Simulation summary

With r2SCAN, we obtain for IrCuCaO5 in P1 a mean on-site force constant Φ_ii of Ca of 102 N/m, a mean on-site force constant Φ_ii of Cu of 193 N/m, a mean on-site force constant Φ_ii of Ir of 639 N/m and a mean on-site force constant Φ_ii of O of 204 N/m.
With r2SCAN+rVV10, we obtain for Rb2Th(SH)2S2 in C2/m a mean atoms-in-molecules (AIM) basin volume for Rb of 27.9 Å³, a mean atoms-in-molecules (AIM) basin volume for Th of 21.3 Å³, a mean atoms-in-molecules (AIM) basin volume for H of 7.5 Å³ and a mean atoms-in-molecules (AIM) basin volume for S of 34.4 Å³.
With r2SCAN, we obtain for AlIr2TaLa in I-4m2 an occupation n_5d per La atom of 2.2, a mean energy of the filled lanthanum 5d states measured from the Fermi level of -2.66 eV, an occupation n_4f per La atom of 0.2, a mean energy of the filled lanthanum 4f states measured from the Fermi level of -2.21 eV, an occupation n_5d per Ta atom of 3.9 and a mean energy of the filled tantalum 5d states measured from the Fermi level of -2.96 eV.
Calculations on Ga6Nb10C in P-31m with r2SCAN yield a V_zz at the Ga nucleus of -6.55 ×10²¹ V/m², an electric field gradient asymmetry η at the gallium nucleus of 0.85, an unsigned quadrupole coupling constant (QCC) of Ga of 27.1 MHz, a highest NQR transition frequency for Ga of 15.1 MHz, a V_zz at the C nucleus of -0.26 ×10²¹ V/m² and an electric field gradient asymmetry η at the carbon nucleus of 0.00.
Calculations on Ni10CoMn in C2/m with PBEsol yield a lowest Γ-point phonon frequency excluding acoustic modes (imaginary reported as negative) of 147.4 1/cm.
With r2SCAN with HSE06 band edges, we obtain for F on O's site in Ba2LaNbO6 in C2/m (site 4i at 0.27 0 0.2, in the growth that favours it most) (remark: further charges may be stable) a formation energy (charge +1, Fermi level at VBM) of -3.21 eV and a formation energy (charge 0, Fermi level at VBM) of 1.01 eV.
With r2SCAN+U shifted to the HSE06 gap, we obtain for CrNa6Cl8 in I4/mmm a direct-transition absorption onset at α = 1 × 10⁴ cm⁻¹ of 3.24 eV, a computed blueshift of the absorption onset from the bandgap of 0.09 eV, a direct-transition absorption onset at α = 10 × 10⁴ cm⁻¹ of 6.77 eV, a direct contribution to the absorption coefficient at 589 nm of 0.00 per μm and a photovoltaic efficiency limit of a 0.5 μm film from direct optical transitions of 0.9 %.
With r2SCAN+U, we obtain for V2CaO5 in Pmmn a total magnetic moment per atom of 0.0 μB/atom.
Calculations on double perovskite lanthanum cobalt manganese oxide in P2_1/c with r2SCAN+U yield a magnetic polarization J of 0.59 T. Experimentally, it has a saturation moment per atom of 0.568 μB (powder, 5 K, vibrating-sample magnetometry at 5 T).
Calculations on CuLaSi in P6_3/mmc with r2SCAN yield an elastic tensor component C33 of 113.3 GPa, an elastic tensor component C44 of 48.69 GPa, a Poisson's ratio (Voigt–Reuss–Hill average) of 0.267, a polycrystalline longitudinal sound velocity of 5.031 km/s, a S-wave velocity of the polycrystalline material of 2.836 km/s and a θ_D from the mean sound velocity of 337.7 K.
Calculations on GaNi14Ti in P4/mmm with r2SCAN yield a density of 8.94 g/cm3.
With r2SCAN, we obtain for SnAlTi4 in C2/m a bare intraband plasma frequency ħω_p of 3.44 eV, a lowest of the three principal unscreened plasma energies of 1.90 eV, a lowest plasmon energy of 16.53 eV, a solar absorptance α_s (opaque) of 44 %, a visible light transmittance of a 10 nm film of 22 % and a hyperbolic bandwidth of 0.00 eV.
Calculations on the (001) surface of Aurivillius-phase barium bismuth tantalate in I4/mmm (outermost layer 2 O, subsurface Ta and, on the other side, outermost layer BaO, subsurface 2 O) with r2SCAN yield an average surface energy of the two slab faces of 1.04 J m-2, an offset of occupied surface levels above the VB edge of 0.92 eV, an E_CBM − E_SS (lowest unoccupied surface state) of 0.14 eV and a mean tensile surface stress τ (in-plane average) of 3.7 N/m.
With r2SCAN, we obtain for Y2Si5 in P-62m a total magnetic moment per atom of 0.0 μB/atom.
With r2SCAN, we obtain for Sc6NiS4 in Cmcm a mean atoms-in-molecules (AIM) basin volume for Ni of 31.5 Å³, a mean atoms-in-molecules (AIM) basin volume for Sc of 12.2 Å³ and a mean atoms-in-molecules (AIM) basin volume for S of 24.3 Å³.
With r2SCAN with spin–orbit coupling, we obtain for RhLi4H5 in I4/mmm (remark: The undoped crystal's own electrons and holes change the coefficient by 10 μV/K or more up to 10²¹ per cm³ at 300 K, up to 10²¹ at 600 K and up to 10²¹ at 900 K, and the second set's often at heavier doping and lower temperature too. Those values, of which some even have their sign reversed, hang on the overlap, and on giving electrons and holes the same relaxation time. r2SCAN can close a real gap) a ratio of electrical conductivity to relaxation time at 300 K without doping of 370 ×10¹⁸ per Ω m s, a ratio of electrical conductivity to relaxation time at 600 K without doping of 370 ×10¹⁸ per Ω m s and a ratio of electrical conductivity to relaxation time at 900 K without doping of 370 ×10¹⁸ per Ω m s.